Computed values

Within r²SCAN with spin–orbit coupling, AlCu2F6 (Pnnm) is found to have a Cu orbital moment for magnetization along the c axis of 0.036 μ_B and an orbital moment of Cu for a-axis magnetisation of 0.054 μ_B. B6Mg4O13 (I-43m) was studied in r²SCAN, where its B NQCC (absolute value) equals 0.144 MHz and its highest nuclear quadrupole resonance frequency of boron equals 0.072 MHz. Cl4Cs2RbTl (I4/mmm) was studied in r²SCAN (remark: without LO-TO splitting), where its highest optical phonon frequency at Γ equals 138 cm-1. Within MACE-MPA-0 (machine-learned potential), chalcopyrite AgAlSe2 is found to have a bulk modulus K of 51 GPa. NbMo3 (Immm) (at 8 GPa) was studied in BLYP (remark: without LO-TO splitting), where its highest optical phonon frequency at Γ equals 257 cm-1. Within r²SCAN+U, F6MgNiSr (P-31c) is found to have a net magnetic moment μ of 0.22 μB/atom. Within r²SCAN, Ba3Sr3ZnIn2 (P-62m) is found to have a V/N of 42.2 Å³/atom. Ti2NbMo (C2/m) was studied in r²SCAN, where its V/N equals 16.9 Å³/atom. Within r²SCAN+rVV10, CeCsHgS3 (Cmcm) is found to have an electron DOS effective mass of 0.40 m_e, an effective conduction band density of states (300 K) of 6.4e+18 per cm³, an energy of the next same-spin conduction band above the lowest conduction band of 0.44 eV, a density-of-states mass md* for holes of 22 m_e, an effective density of states in the valence band at 300 K of 2.6e+21 per cm³ and a splitting between the top valence band and the next same-spin band of 1.80 eV. Within HSE06, a substitutional N impurity at the O site (N_O) in grossular garnet Al2Ca3O12Si3 is found to have a double donor level (2+/1+) above Ev of 1.34 eV, a double donor level (2+/1+) below Ec of 5.72 eV, a donor level (1+/0) above Ev of 1.58 eV, a donor level (1+/0) below Ec of 5.49 eV, an acceptor level (0/1-) above Ev of 3.16 eV and an acceptor level (0/1-) below Ec of 3.91 eV. Within PBEsol+DMFT at 600 K with a fixed double counting, BiCoLa2N3Ti (P4/nmm) (double counting: fixed, bands: pbesol, kelvin: 600) is found to have a magnetic-ion PDOS normalized to the total DOS at the poorer DMFT gap edge (0 when the gap is absent or determined by a wide band) of 0.00 %. Within r²SCAN, Ir4La3Si4 (Immm) is found to have an electron occupation of the 5d subshell per lanthanum atom of 2.1, a lanthanum 5d band centre (filled states only, Fermi level at zero) of -2.96 eV, an electron occupation of the 4f subshell per lanthanum atom of 0.2, a lanthanum 4f band centre (filled states only, Fermi level at zero) of -2.05 eV, an electron occupation of the 5d subshell per iridium atom of 8.1 and an iridium 5d band centre (filled states only, Fermi level at zero) of -3.14 eV. Within r²SCAN, GdInO3 (P63cm) is found to have a hole effective mass in the ab plane of 6.4 m_e and an effective mass of holes in the c direction of 1.5 m_e. a MgTe2Zn(010) slab (Pna2_1) (film 4.4 angstroms in thickness) was studied in PBEsol+U (remark: doubtful: it includes the strain energy of another functional's geometry), where its surface energy equals 0.28 J m-2. As measured, GeTe (R3m) has a bulk modulus of 35 GPa (synchrotron powder XRD in a diamond anvil cell). Within r²SCAN+rVV10, GeTe (Pmmn) is found to have an inverse volume compressibility of 32.4 GPa. Within r²SCAN, GePd5Ti6 (Cmmm) is found to have a net magnetic moment μ of 0.00 μB/atom.